Compound & Space group & System & Functional & Result & expt. \\
\hline
Mg₄Sc₅Zr & #123 & - & DFT (r2SCAN) & net moment 0.0 μB per atom & - \\
I₆O₁₈Rb₂Zr & #148 & - & DFT (r2SCAN) & elastic constant (C11) 62.7 GPa; elastic constant (C12) 15.5 GPa; elastic constant (C13) 8.0 GPa; elastic constant (C33) 50.7 GPa; elastic constant (C44) 20.0 GPa; elastic constant (C14) -2.7 GPa & - \\
PSc₂Se & #166 & - & DFT (r2SCAN) & electrons per atom (filled shells, Sc 3d) 1.9; band centre from the Fermi level (filled shells, Sc 3d) -3.32 eV; electrons per atom (filled shells, P 3p) 4.1; band centre from the Fermi level (filled shells, P 3p) -3.59 eV; electrons per atom (filled shells, Se 4p) 4.8; band centre from the Fermi level (filled shells, Se 4p) -4.65 eV & - \\
As₂Cu₂Nb & #164 & - & WC & volume 16 Å³ per atom & - \\
NiO₄PdSr & #74 & - & r2SCAN+U shifted to the HSE06 gap & theoretical onset above band gap 0.73 eV; onset of direct absorption at 10 per μm 3.20 eV; direct absorption at 589 nm 0.00 per μm; efficiency of an ideal solar cell 0.5 μm thick by direct absorption 9.5 % & - \\
GaGeLuMn₂ & #107 & - & DFT (r2SCAN) & density 8.11 g/cm³; energy above competing phases 18 meV/atom; cohesive energy 3.98 eV/atom; states at Fermi level 0.49 per eV per atom & - \\
BCo₄Y & #191 & (213̄0) face & DFT (r2SCAN) & surface energy 2.2 J/m² & - \\
AuAl5Te8 & P-42m & - & r2SCAN+rVV10 & elastic constant (C11) 56.7 GPa; elastic constant (C12) 34.8 GPa; elastic constant (C13) 26.2 GPa; elastic constant (C33) 51.2 GPa; elastic constant (C44) 22.8 GPa; elastic constant (C66) 32.2 GPa & - \\
AgCuNa₄P₂ & #12 & - & r2SCAN shifted to the HSE06 gap & refractive index at long wavelengths 2.92; electronic permittivity 8.52; birefringence at long wavelengths 0.795; birefringence at 589 nm 0.992; onset of direct absorption at 1 per μm 1.68 eV & - \\
CsLiO₈Os₂ & #12 & - & DFT (r2SCAN) & mean Bader charge (Cs) 0.93 e; mean Bader charge (Li) 0.92 e; mean Bader charge (Os) 2.59 e; mean Bader charge (O) -0.88 e & - \\
BiSbTe₃ & #10 & - & HSE06 + spin-orbit coupling & undoped conductivity over relaxation time (best conducting, 300 K) 0.41 ×10¹⁸ per Ω m s; undoped conductivity over relaxation time (best conducting, 600 K) 3.5 ×10¹⁸ per Ω m s; undoped conductivity over relaxation time (best conducting, 900 K) 8.2 ×10¹⁸ per Ω m s; undoped conductivity over relaxation time (second, 300 K) 0.37 ×10¹⁸ per Ω m s; undoped conductivity over relaxation time (second, 600 K) 3.2 ×10¹⁸ per Ω m s; undoped conductivity over relaxation time (second, 900 K) 7.7 ×10¹⁸ per Ω m s & - \\
Bi₂In₄S₉ & #165 & Hᵢ defect, at the allowed chemical potentials that minimize its formation energy & r2SCAN with HSE06 band edges & formation energy with Fermi level at valence band top (charge +1) -0.12 eV; formation energy with Fermi level at valence band top (charge -1) 2.96 eV & - \\
P63/mmc InGaO3(11-20) on F-43m NbFeSb(110) & - & - & r2SCAN+rVV10 & work of separation 2.31 J/m²; shortest distance across 1.97 Å; interface dipole -0.08 eV & - \\
O₁₂Y₄Zr₃ & #1 & - & DFT (r2SCAN) & shear modulus 79.3 GPa; Young's modulus 207 GPa; Poisson ratio 0.30; density 5.48 g/cm³; hydrostatic bulk modulus 174 GPa; universal anisotropy index 0.30 & - \\
B₂CS & #122 & - & GW (G₀W₀@r2SCAN) & theoretical least direct gap 2.50 eV; quasiparticle weight at valence top 0.81; quasiparticle weight at conduction bottom 0.83 & - \\
Cs₂Cu₂Se₄Zr & #21 & - & r2SCAN+rVV10 & hole mass (along b) 1.5 m_e; hole mass (along a) 4.7 m_e; hole mass (along c) 11 m_e & - \\
matlockite-type bismuth oxychloride & - & at 600 kelvin & r2SCAN+rVV10 & median free path (heat carriers) 5.8 nm; median speed (heat carriers) 1.9 km/s; median lifetime (heat carriers) 3.1 ps & - \\
AuK₂NaO & #123 & - & DFT (PBEsol) & shear modulus (Hill average) 14.92 GPa; Young's modulus (Hill average) 37.31 GPa; elastic constant C11 50.79 GPa; elastic constant C12 7.13 GPa; elastic constant C13 12.76 GPa & - \\
BaCd₂Cs₂Se₄ & #12 & under uniaxial strain of +3.6% in the [100] direction, other dimensions fixed & DFT (r2SCAN) & static permittivity 11 & - \\
B₆LaNi₁₂ & #36 & - & DFT (r2SCAN) & mean Bader basin volume (La) 19.6 Å³; mean Bader basin volume (Ni) 10.5 Å³; mean Bader basin volume (B) 7.8 Å³ & - \\
Al₂AmSe₄ & #66 & - & hybrid DFT (HSE06) & theoretical least direct gap 2.21 eV; theoretical band gap with spin-orbit coupling 1.62 eV & - \\
C14H18Ag2I4N2 & P-1 & - & r2SCAN+rVV10 & mean electron mass 4.20 electron masses & - \\
Ag₃In₈Zn & #221 & (111) face, film thickness 3.8 Å & TASK & theoretical band gap 0.0 eV & - \\
magnesium germanium nitride (MgGeN₂) & #166 & uniaxially strained by +1% along [11̄00] & hybrid DFT (HSE06) & theoretical band gap 3.8 eV & MgGeN2 (Pna21): band gap = 4.28 eV (film, optical transmittance) \\
Ti5B6 & Cmmm & - & DFT (r2SCAN) & shear modulus 217.8 GPa; Young's modulus 495 GPa & - \\
Pt₁₂Si₅ & #87 & - & DFT (r2SCAN) & energy of formation -0.6 eV per atom & - \\
CuFeO₇P₂ & #1 & - & r2SCAN+U & electron density of states mass 9.8 m_e; effective density of conduction states at 300 K 7.8e+20 per cm³; distance to the next conduction band of its spin 2.61 eV; hole mass 21 m_e; hole density of states mass 18 m_e; effective density of valence states at 300 K 1.9e+21 per cm³ & - \\
CuFe₈Mn₃O₁₆ & #160 & - & r2SCAN+U & nearest neighbours (Cu–O) 1.98 Å; nearest neighbours (Mn–O) 2.00 Å; nearest neighbours (Fe–O) 2.03 Å & - \\
Ho₂PbS₄ & #62 & - & r2SCAN shifted to the HSE06 gap & refractive index at 589 nm (along a) 2.79; refractive index at 589 nm (along b) 2.82; refractive index at 589 nm (along c) 2.80 & - \\
CrRu₂ & #63 & double counting: fixed, bands: pbesol, kelvin: 600 & PBEsol+DMFT at 600 K with a fixed double counting, paramagnetic & paramagnet's gap by DMFT 0.0 eV; mass enhancement by DMFT 1.40; electronic heat capacity coefficient γ by DMFT, per formula unit 11.4 mJ/(mol K²); paramagnet's largest lasting local moment along one axis by DMFT 0.70 μB; largest instantaneous local moment along one axis by DMFT 2.23 μB & - \\
GdYScSbO7 & Imma & - & DFT (r2SCAN) & rms displacement at 298 K (O, a) 0.080 Å; rms displacement at 298 K (O, b) 0.076 Å; rms displacement at 298 K (O, c) 0.076 Å & - \\
Hf2Zr3Ga3 & P63/mcm & - & DFT (r2SCAN) & plasma frequency 2.18 eV; rms Fermi velocity 2.12 ×10⁵ m/s; resistivity times mean free path 23.6 ×10⁻¹⁶ Ω m²; lowest plasma frequency 1.99 eV; highest plasma frequency 2.51 eV; resistivity times mean free path along best axis 17.4 ×10⁻¹⁶ Ω m² & - \\